| Compound | Symmetry | Functional | Compression modulus [GPa] | measured |
|---|---|---|---|---|
| LaFeC$_2$ | P4$_1$ | r2SCAN meta-GGA | 137 | - |
| CaZnSi$_3$O$_8$ | P-1 | r2SCAN meta-GGA | 84 | - |
| Ba$_2$Cu$_4$Sb$_3$As | P-4m2 | r2SCAN meta-GGA | 66 | - |
| Cu$_5$FeSc$_4$Ga$_2$O$_{13}$ | P-6m2 | r2SCAN+U | 161 | - |
| O'3-NaNiO$_2$ | C2/m | HSE06, Reuss's bound, as under hydrostatic pressure | 122 | bulk modulus 119.6 GPa (monoclinic Jahn-Teller distorted layered, 290 K, high-pressure neutron powder diffraction) |
| ZrF$_4$ | P2$_1$/c | r2SCAN meta-GGA | 102 | - |
| PdAg$_4$Au$_5$ | P4/mmm | r2SCAN meta-GGA | 134 | - |
| Ni$_6$SiAs | P4/mmm | HSE06 hybrid DFT | 221 | - |
| Ga7AlO12 | P-1 | r2SCAN meta-GGA | 185 | - |
| linnaeite (Co$_3$S$_4$) | - | r2SCAN meta-GGA | 107 | - |
| PbFCl-type CaHCl | P4/nmm | r2SCAN+rVV10 | 50 | - |
| Sc$_3$ZnGa$_2$ | P-3m1 | r2SCAN meta-GGA | 85 | - |